Computed values

AgNiSbS3 in P212121 was studied in DFT (r2SCAN), where its r2SCAN gap without the coupling equals 0.69 eV.

The (101) surface of Ni5InP in P4/mmm (ending in half a plane of Ni over Ni and Ni) was studied in DFT (r2SCAN), where its surface energy equals 1.91 J/m2.

Pd3PtIn4 in R-3m was studied in DFT (r2SCAN), where its width of hyperbolic range equals 0.00 eV and its mean interband ε2 from 800 to 2500 nm equals 6.3.

Within hybrid DFT (HSE06), Ra3Co2H12 in P-3m1 is found to have a calculated least direct gap of 4.26 eV, a calculated band gap with spin-orbit coupling of 4.07 eV and a calculated least direct gap with spin-orbit coupling of 4.14 eV.

Within DFT (r2SCAN), YLF in I41/a is found to have a volume of 11.9 Å³/atom. As measured, it has a volume of 11.93 Å³/atom (diffraction).

Within DFT (r2SCAN), CaLaMg in I4mm is found to have an absorption of a small sphere in water (400 to 700 nm) of 27 μm²/μm³ and an absorption of a small sphere in water (700 to 1350 nm) of 5.3 μm²/μm³.

Within DFT-PBEsol, Ta3Co4Ge4 in Immm is found to have a volume of 13.5 Å³/atom.

Within DFT (r2SCAN), SrCa3Zn4 in P4/mmm is found to have a nearest neighbours (Ca–Zn) of 3.16 Å and a nearest neighbours (Sr–Zn) of 3.28 Å.

Within r²SCAN+U, BiMn6O8(PO4) in F-43m is found to have a net magnetic moment of 1.30 μB/atom.

Sc2CF2 in R-3m was studied in r²SCAN+rVV10 shifted to the HSE06 gap, where its refractive index at long wavelengths equals 2.50, its electronic permittivity equals 6.23, its refractive index at 589 nm equals 3.03, its birefringence at long wavelengths equals 0.367, its birefringence at 589 nm equals 0.902 and its onset of direct absorption at 1 per μm equals 2.33 eV.

Within DFT (r2SCAN), Sc2CrMoN4 in C2 is found to have a calculated band gap of 0.36 eV.

TiRh2Sn2 in Pmmn was studied in DFT (r2SCAN), where its states at the Fermi level equals 0.39 per eV per atom.

Within HSE06+SOC, electrons in SrWN3 in P1 is found to have a Seebeck coefficient at 600 K (doping 1e+18 per cm³) of -674 μV/K, a Seebeck coefficient at 600 K (doping 1e+19 per cm³) of -476 μV/K, a Seebeck coefficient at 600 K (doping 1e+20 per cm³) of -281 μV/K and a Seebeck coefficient at 600 K (doping 1e+21 per cm³) of -100 μV/K.

Within DFT (r2SCAN), gallium arsenate in C2221 (T/K = 300) is found to have a frequency below which heat is carried in 100 nm grains (50%) of 60 cm-1.

RbCeZnTe3 in Cmcm was studied in r²SCAN+rVV10, where its mean Bader basin volume (Rb) equals 29.4 Å³, its mean Bader basin volume (Ce) equals 22.3 Å³, its mean Bader basin volume (Zn) equals 17.0 Å³ and its mean Bader basin volume (Te) equals 48.4 Å³.

Within r²SCAN+rVV10 with HSE06 band edges, tetragonal AlGaAs2(112) [zincblende (110)] deposited on rock-salt NaI(110) is found to have a valence offset (film less substrate) of 1.82 eV and a conduction offset (film less substrate) of -0.90 eV.

Within DFT (r2SCAN), V6Ga5 in P63/mmc is found to have a mean Bader charge (V) of 0.65 e and a mean Bader charge (Ga) of -0.78 e.

Rh6CuNiAl4 in I4/mmm (-1.2% isotropic strain within the (001) plane) was studied in PBEsol+DMFT, where its largest lasting moment of a d shell in the paramagnet equals 0.747 μB and its largest instantaneous moment of a d shell equals 1.148 μB.

LiTlCrO4 in P63 was studied in DFT (r2SCAN), where its energy above hull equals 0.0 meV/atom, its cohesive energy equals 4.49 eV/atom, its density equals 4.85 g/cm³ and its formation energy with spin-orbit coupling equals -1.815 eV/atom.

Within hybrid DFT (HSE06), interstitial O (O_i) in glassy In40O60 (remark: this method missed its lab check; a learned potential made the glass) is found to have a standard deviation over sites of the vertical level above valence band (charge -2 to -1) of 0.15 eV.

Within r²SCAN+rVV10, PuPS4 in P-1 is found to have a formation energy of -1.09 eV/atom.

Within DFT (r2SCAN), HfW in Pm-3m is found to have a root-mean-square Fermi velocity of 5.87 10⁵ m/s, a plasma frequency along a of 8.62 eV, a plasma frequency along b of 8.62 eV and a plasma frequency along c of 8.62 eV.

HfAg in P4/nmm was studied in DFT (r2SCAN), where its net magnetic moment equals 0.00 μB/atom.

La2Pd2Bi in P4/mbm was studied in r²SCAN+rVV10, where its plasma frequency equals 3.22 eV, its rms Fermi velocity equals 3.80 ×10⁵ m/s, its resistivity times mean free path equals 19.4 ×10⁻¹⁶ Ω m², its lowest plasma frequency equals 2.88 eV, its highest plasma frequency equals 3.38 eV and its resistivity times mean free path along best axis equals 16.9 ×10⁻¹⁶ Ω m².

Within r²SCAN+rVV10, CaPu2I6 in C2/m is found to have a magnetisation of 0.001 T and a spin polarisation at Fermi level of 2 %.

Within DFT (r2SCAN), Rb2TiTeO6 in R3 (temperature: 300, carriers: holes, doping: 19) is found to have a mobility of holes at 300 K by AMSET along the second-best axis of 0.0 cm²/(V s), a share of polar phonons in the pure crystal's scattering of holes at 300 K of 71 %, a rate at which polar phonons scatter holes in the pure crystal at 300 K of 217.7 per ps, a mobility with 10¹⁹ holes per cm³ at 300 K by AMSET of 0.0 cm²/(V s), a conductivity with 10¹⁹ holes per cm³ at 300 K by AMSET of 1 S/cm and a peak power factor with holes at 300 K by AMSET along the best axis of 3.2 μW/(cm K²).

RbNa5Hg2 in Immm was studied in hybrid DFT (HSE06), where its calculated band gap equals 0.00 eV.

Within r²SCAN with HSE06 band edges, interstitial H in RuMo2Se4 in P-1 (in the growth that favours it most) is found to have a formation energy with Fermi level at valence band top (charge +1) of 1.06 eV, a formation energy with Fermi level at valence band top (charge 0) of 1.88 eV and a formation energy with Fermi level at valence band top (charge -1) of 3.08 eV.

matlockite-type lanthanum oxychloride (structure from r2SCAN relaxation) was studied in an optimally tuned hybrid with spin-orbit coupling, where its calculated band gap equals 6.27 eV.

Within DFT (r2SCAN), NbRh3 on ZnS(110) is found to have an interface energy of 1.17 J/m².

ScZn4Al in C2/m was studied in DFT (r2SCAN), where its interband ε2 (0.5 eV) equals 37, its interband ε2 (0.75 eV) equals 30, its interband ε2 (1 eV) equals 27, its interband ε2 (1.25 eV) equals 32, its interband ε2 (1.5 eV) equals 30 and its interband ε2 (2 eV) equals 25.

Within DFT (r2SCAN), Sr2BO3Br in P321 is found to have a volume of 22.5 Å³/atom.